Formula & Space group & Method & Remark & Result & experimental value \\
\hline
CoRu5Ir6 & No. 71 & r2SCAN & - & total magnetic moment per atom 0.00 Bohr magnetons per atom & - \\
Cd5S2Te3 & No. 119 & Stillinger-Weber (force field) & - & V/N 30.1 Å³/atom & - \\
BaMgO2 & No. 123 & LDA (VWN) & doubtful: it includes the strain energy of another functional's geometry & mixing energy relative to MgO and BaO in the Fm-3m structure 635.9 meV atom⁻¹ & - \\
tungsten oxide tetrafluoride & No. 2 & MS2 & - & V/N 16.4 Å³/atom & WOF4 (C2/m): volume = 14.86 Å³/atom (diffraction) \\
Bi3PS2 & C2/c & r2SCAN+rVV10 & - & bulk modulus B 55 GPa & - \\
Sc4Rh2PdCu & No. 166 & r2SCAN & - & V_zz(Cu) 0.15 ×10²¹ V/m²; asymmetry parameter η of the Cu EFG tensor 0.00; magnitude of e²qQ/h at the Cu site 0.807 MHz; Cu NQR frequency ν_NQR (highest line) 0.404 MHz & - \\
Ba2CeBr8 & C2/m & r2SCAN+SOC & - & spin splitting of the valence band 0.00 meV; valence-band spin-splitting constant 0.00 eV Å; spin splitting of the conduction band 0.00 meV; conduction band spin splitting parameter α_c 0.00 eV Å & - \\
YFe2 & No. 227 & vdW-DF2 & - & total magnetic moment per atom 1.22 Bohr magnetons per atom & net moment = 0.967 μB/atom (at 4.2 K) \\